Simulation summary

Ti6Te3Se in #38 by rVV10 → volume 21.8 Å³ per atom
scandium gallium nitride Sc2GaN in #166 by r2SCAN → volume 15.7 Å³ per atom
CrRh2 in I4/mmm by r2SCAN → volume 13.5 Å³ per atom
Th-Pt-In compound ThPtIn in #189 by r2SCAN → volume 23.3 Å³ per atom
MnNiGa4 in P4/mmm by r2SCAN → volume 15.1 Å³ per atom
thallium copper oxide Tl3Cu2O4 in #15 by r2SCAN → volume 17.4 Å³ per atom
Ca-Sc-Ni compound Ca3ScNi8 in #160 by r2SCAN → volume 14.6 Å³ per atom
Ba3P6O6N8 in #147 by r2SCAN → volume 13.1 Å³ per atom [expt.: volume 13.03 Å³/atom (297 K, diffraction)]
Y3O4I in #123 by PBEsol → volume 17.5 Å³ per atom
lanthanum zinc germanide LaZn2Ge2 in #164 by r2SCAN+SOC → volume 21.9 Å³ per atom
Ba-In-Ga compound Ba2InGa2 in #15 by r2SCAN → volume 32.1 Å³ per atom
PdPt3Ga in Cmcm by r2SCAN → volume 14.9 Å³ per atom